Simulation summary

1. BeCd2S4Zn [#160], +1.2% [11-20] uniaxial strain: r2SCAN meta-GGA unit-cell edge length c 38.86 Å, ρ 4.201 g/cm³, average nearest-neighbour interatomic distance 2.322 Å, smallest first-neighbour distance of beryllium 2.063 Å, longest Be bond length in the first coordination shell 2.338 Å, average transverse strain -0.382 %
2. KAuSe2 [P4/mbm], -1% biaxial strain in the (100) plane: r2SCAN meta-GGA unit-cell edge length c 3.657 Å, ρ 5.924 g/cm³, average nearest-neighbour interatomic distance 2.728 Å, smallest first-neighbour distance of potassium 3.453 Å, longest K bond length in the first coordination shell 3.922 Å, strain component in the direction normal to (100) 0.868 % [lab value: unstrained KAuSe2 (P4/mbm): a = 7.699, c = 3.665 Å (diffraction)]